Sb2C4O5F12 (C2/c, 92 atoms per cell, diffraction) by measurement -> cell volume V 1358 Å³, or 14.76 Å³ per atom
BaLa2In2O7 (two-layer Ruddlesden-Popper, tetragonal, P42/mnm, Z = 4, powder XRD) by measurement -> cell volume V 729.1 Å³, or 15.19 Å³ per atom
Mn7SiO12 (I41/acd, Z = 8, diffraction) by measurement -> cell volume V 1661 Å³, or 10.38 Å³ per atom
NiSb (NiAs type, P63/mmc, Z = 2) by measurement -> cell volume V 69.37 Å³, or 17.34 Å³ per atom
HfAlPd2 (Fm-3m, 16 atoms per cell, 295 K, powder X-ray diffraction) by measurement -> cell volume V 258.1 Å³, or 16.13 Å³ per atom
Mn2SnRh (I-4m2, 8 atoms per cell, 295 K, Guinier powder XRD with LaB6 standard) by measurement -> cell volume V 121.9 Å³, or 15.24 Å³ per atom
Nd2O3 (P321, 5 atoms per cell, diffraction) by measurement -> cell volume V 76.75 Å³, or 15.35 Å³ per atom
TlBiTe2 (R-3m, hexagonal axes, 12 atoms per cell, X-ray diffraction) by measurement -> cell volume V 410.2 Å³, or 34.18 Å³ per atom
ErCr6Ge6 (P6/mmm, 13 atoms per cell, neutron diffraction) by measurement -> cell volume V 189.8 Å³, or 14.60 Å³ per atom
La4MnSe6O (P63mc, Z = 2, 153 K, X-ray diffraction) by measurement -> cell volume V 583.4 Å³, or 24.31 Å³ per atom
KCrF3 (tetragonal perovskite, I4/mcm, 20 atoms per cell, 258 K, powder XRD) by measurement -> cell volume V 293.8 Å³, or 14.69 Å³ per atom
Li (Im-3m, 2 atoms per cell, 293 K, diffraction) by measurement -> cell volume V 43.22 Å³, or 21.61 Å³ per atom
Pr3InO (Pm-3m, Z = 1, X-ray powder diffraction) by measurement -> cell volume V 122.1 Å³, or 24.41 Å³ per atom
GaNi3 (Pm-3m, 4 atoms per cell) by measurement -> cell volume V 45.73 Å³, or 11.43 Å³ per atom
CsNbO3 (P21/c, 40 atoms per cell, diffraction) by measurement -> cell volume V 746.7 Å³, or 18.67 Å³ per atom
CeCrB4 (Pbam, Z = 4, powder X-ray diffraction) by measurement -> cell volume V 244.1 Å³, or 10.17 Å³ per atom
PH17C4S2N8O4 (P-1, 72 atoms per cell, 295 K, diffraction) by measurement -> cell volume V 698.1 Å³, or 9.70 Å³ per atom
TmRhSn (Fe2P type, P-62m, 9 atoms per cell, X-ray diffraction) by measurement -> cell volume V 181.4 Å³, or 20.15 Å³ per atom
TlZnF3 (6L hexagonal perovskite, P63/mmc, Z = 6) by measurement -> cell volume V 442.8 Å³, or 14.76 Å³ per atom
Ba2FeMoO6 (tetragonal double perovskite, I4/mmm, 20 atoms per cell, 290 K, neutron diffraction) by measurement -> cell volume V 263 Å³, or 13.15 Å³ per atom
Sm3S4 (Th3P4 type, I-43d, 28 atoms per cell, slightly off-stoichiometric, largest-lattice-constant samples) by measurement -> cell volume V 624.1 Å³, or 22.29 Å³ per atom
CoFe2O4 (Fd-3m, 56 atoms per cell, X-ray diffraction) by measurement -> cell volume V 588.1 Å³, or 10.50 Å³ per atom
V (Im-3m, 2 atoms per cell, diffraction) by measurement -> cell volume V 27.46 Å³, or 13.73 Å³ per atom
In6Ga2PtO8 (Fm-3m, Z = 4, powder, diffraction) by measurement -> cell volume V 1004 Å³, or 14.76 Å³ per atom
Eu3Ga2 (C2/c, 20 atoms per cell, diffraction) by measurement -> cell volume V 604.8 Å³, or 30.24 Å³ per atom
MgCe (CsCl type, Pm-3m, 2 atoms per cell, X-ray diffraction) by measurement -> cell volume V 59.23 Å³, or 29.61 Å³ per atom
KAuF4 (I4/mcm, Z = 4, powder diffraction) by measurement -> cell volume V 408.3 Å³, or 17.01 Å³ per atom
Co (hcp, P63/mmc, 2 atoms per cell, 298 K) by measurement -> cell volume V 22.19 Å³, or 11.10 Å³ per atom
TaSi2 (CrSi2 type, P6222, Z = 3) by measurement -> cell volume V 129.3 Å³, or 14.36 Å³ per atom
CuAlBr4 (P-42c, Z = 2, single crystal, single-crystal X-ray diffraction) by measurement -> cell volume V 348.4 Å³, or 29.04 Å³ per atom
HgPdF6 (R-3, hexagonal axes, Z = 3, powder) by measurement -> cell volume V 307.4 Å³, or 12.81 Å³ per atom
SrCuTeF (P4/nmm, 8 atoms per cell, diffraction cell quoted from ICSD entry 183708) by measurement -> cell volume V 166 Å³, or 20.75 Å³ per atom